Calculated properties

r2SCAN predicts that KFeMoO5 in Pnna has a volume of 18.5 Å³ per atom.
r2SCAN gives CuAg6 in I4/mmm a volume of 16.5 Å³ per atom.
HSE06 predicts that wurtzite AlN in P63mc has a volume of 10.4 Å³ per atom. Experiment gives it a volume of 10.43 Å³/atom (diffraction).
r2SCAN gives Ca2Pt4Sn3 in Cmce a volume of 20.6 Å³ per atom.
r2SCAN gives NaBa6GdZr2Ti6O24 in Cm a volume of 13.2 Å³ per atom.
r2SCAN gives strontium tellurite in Pnma a volume of 17.3 Å³ per atom. When SrTeO3 (C2) is measured, the volume is 17.89 Å³/atom (295 K, diffraction).
PBEsol gives TiFeNiAl in F-43m a volume of 12.1 Å³ per atom.
r2SCAN gives Er5Ge3C in P63/mcm a volume of 21.5 Å³ per atom.